Laboratory data

When CeRh2 (C15 Cu2Mg type, Fd-3m, Z = 8) is measured, the cell volume is 428.3 Å³. When Fe5Si3 (P63/mcm, 16 atoms per cell, diffraction) is measured, the cell volume is 185.3 Å³. Researchers measured LiMgSb (cubic MgAgAs type (C1b, half-Heusler), F-43m, Z = 4, 300 K, neutron powder diffraction) and found that its cell volume is 290.4 Å³. Researchers measured GaMo4S8 (F-43m, 52 atoms per cell, diffraction) and found that its cell volume is 924 Å³. Researchers measured ZnCr2Se4 (cubic spinel, Fd-3m, Z = 8, single crystal, 300 K, single-crystal x-ray diffraction) and found that its cell volume is 1161 Å³. When NaTiCuS3 (Pnma, 24 atoms per cell, single crystal, single-crystal X-ray diffraction) is measured, the cell volume is 431.8 Å³. Researchers measured SbIrS (Pca21, Z = 4, diffraction) and found that its cell volume is 218.7 Å³. When Fe3W3C (eta-carbide, Fd-3m, 112 atoms per cell) is measured, the cell volume is 1368 Å³. When GdAs (Fm-3m, Z = 4, diffraction) is measured, the cell volume is 200.6 Å³. When U2Co3Al (MgZn2 type, P63/mmc, Z = 2) is measured, the cell volume is 174.6 Å³. When Fe2Zr (C15, Fd-3m, Z = 8, 298 K) is measured, the cell volume is 353.8 Å³. Researchers measured UO3 (δ, ReO3 type, Pm-3m, 4 atoms per cell) and found that its cell volume is 71.99 Å³. When LiIr (P-6m2, Z = 1, diffraction) is measured, the cell volume is 26.72 Å³. When LiNiO2 (α-NaFeO2 type, R-3m, hexagonal axes, Z = 3) is measured, the cell volume is 101.8 Å³. When ScAl20V2 (Fd-3m, Z = 8, diffraction) is measured, the cell volume is 3047 Å³. Researchers measured Li2FeSiO4 (Pmn21, Z = 2, diffraction) and found that its cell volume is 167 Å³. Researchers measured BaSi2O5 (Pnma, Z = 4, powder XRD) and found that its cell volume is 483 Å³. Researchers measured NaBi (tetragonal, P4/mmm, 2 atoms per cell) and found that its cell volume is 57.94 Å³. When Mg(OH)2 (brucite, P-3m1, Z = 1) is measured, the cell volume is 40.22 Å³. When KNbO3 (E2_1 (perovskite type), Pm-3m, 5 atoms per cell) is measured, the cell volume is 64.96 Å³. Researchers measured Mg4TiAl12HO24 (P63mc, Z = 2, diffraction) and found that its cell volume is 776.6 Å³. When LiNO3 (calcite type (NaNO3 structure), hexagonal cell, R-3c, hexagonal axes, 30 atoms per cell, 524 K) is measured, the cell volume is 301.7 Å³. When SnS (Pnma, Z = 4, diffraction) is measured, the cell volume is 193.5 Å³. When Ti3Ni3O (Fd-3m, 112 atoms per cell, diffraction) is measured, the cell volume is 1397 Å³. Researchers measured SiO2 (high-cristobalite, Fd-3m, 24 atoms per cell, high-temperature form) and found that its cell volume is 362.6 Å³. When Ta4Co4Si7 (Co4Zr4Ge7 type, I4/mmm, 60 atoms per cell) is measured, the cell volume is 778.3 Å³. Researchers measured NbP2S8 (P-4n2, Z = 4) and found that its cell volume is 1046 Å³. Researchers measured UPd2Al3 (P6/mmm, 6 atoms per cell, 295 K, neutron powder diffraction) and found that its cell volume is 104.6 Å³. When Hg3O2SO4 (P3121, Z = 3, X-ray diffraction) is measured, the cell volume is 431 Å³.